First-principles data

PBE run on γ-CuTi-type TiAg finished: volume per atom = 17.5 Å3/atom [experimental value: TiAg (P4/mmm): volume 17.17 Å³/atom (diffraction)]
r2SCAN+rVV10 run on chalcopyrite CuBS₂ finished: volume per atom = 13.9 Å3/atom
r2SCAN run on K₂BeTe₂ (potassium beryllium telluride) (Ibam) finished: volume per atom = 33.1 Å3/atom
r2SCAN+rVV10 run on TaSeS₃ (P1̄) finished: volume per atom = 22.3 Å3/atom
PET-OMat-S (machine-learned potential) run on NbWCN (P3m1) finished: volume per atom = 11.0 Å3/atom
r2SCAN run on VCo₂Pt₂ intermetallic (R3̄m) finished: volume per atom = 13.3 Å3/atom
PBE run on InGaN₂ (indium gallium nitride) (P3m1), -1% isotropic strain within the (0001) plane finished: volume per atom = 13.7 Å3/atom
r2SCAN run on AuCu3-type LuPd₃ finished: volume per atom = 16.6 Å3/atom [experimental value: volume 16.35 Å³/atom (diffraction)]
MS2 run on rock-salt SrSe (Fm3̄m), ε_[001] = +1.5%, uniaxial finished: volume per atom = 31.1 Å3/atom [experimental value: unstrained SrSe (Fm-3m): volume 30.23 Å³/atom (diffraction)]
r2SCAN run on Nb₂V₂C₃ (niobium vanadium carbide) (R3̄m) finished: volume per atom = 11.2 Å3/atom
r2SCAN run on Ca₂In intermetallic (Pnma) finished: volume per atom = 32.1 Å3/atom [experimental value: volume 32.53 Å³/atom (diffraction)]
r2SCAN+rVV10 run on Pb₅Bi₂S₈ (lead bismuth sulfide) (P3̄m1) finished: volume per atom = 26.1 Å3/atom
LDA run on In₃P₂Sb (I4̄m2) finished: volume per atom = 27.4 Å3/atom
r2SCAN+rVV10 run on K₅BaH₂ (potassium barium hydride) (P3̄m1) finished: volume per atom = 47.6 Å3/atom
r2SCAN run on NaTaSe₂ (sodium tantalum selenide) (P6₃/mmc) finished: volume per atom = 20.2 Å3/atom
PBE run on Ruddlesden–Popper Sr₃V₂O₇ finished: volume per atom = 12.6 Å3/atom
PET-MAD-S 1.6 (machine-learned potential) run on TiTa₂VC₂ (titanium tantalum vanadium carbide) (Pm) finished: volume per atom = 12.9 Å3/atom
r2SCAN run on BeO (beryllium oxide) (Pbam) finished: volume per atom = 7.0 Å3/atom [experimental value: BeO (P63mc): volume 6.90 Å³/atom (diffraction)]
HSE06+D3 run on MoS₃ (molybdenum sulfide) (P1̄) finished: volume per atom = 19.6 Å3/atom
rev-vdW-DF2 run on Ti₂WMoS₁₀ (titanium tungsten molybdenum sulfide) (Pmn2₁) finished: volume per atom = 18.8 Å3/atom
r2SCAN+D4 run on Si₆IBr (Pm), spin-paired calculation finished: volume per atom = 24.3 Å3/atom
PBE run on BaLaCu₂O₄ (barium lanthanum copper oxide) (I4̄2m) finished: volume per atom = 14.9 Å3/atom
PET-OMat-S (machine-learned potential) run on T2-MgAl2C2 (P-3m1), at 8 GPa finished: volume per atom = 10.9 Å3/atom [experimental value: MgAl2C2 (P-3m1) at ambient pressure: volume 11.49 Å³/atom (298 K, diffraction)]
PET-OMAD-S (machine-learned potential) run on TaHfN (P4/nmm) finished: volume per atom = 14.1 Å3/atom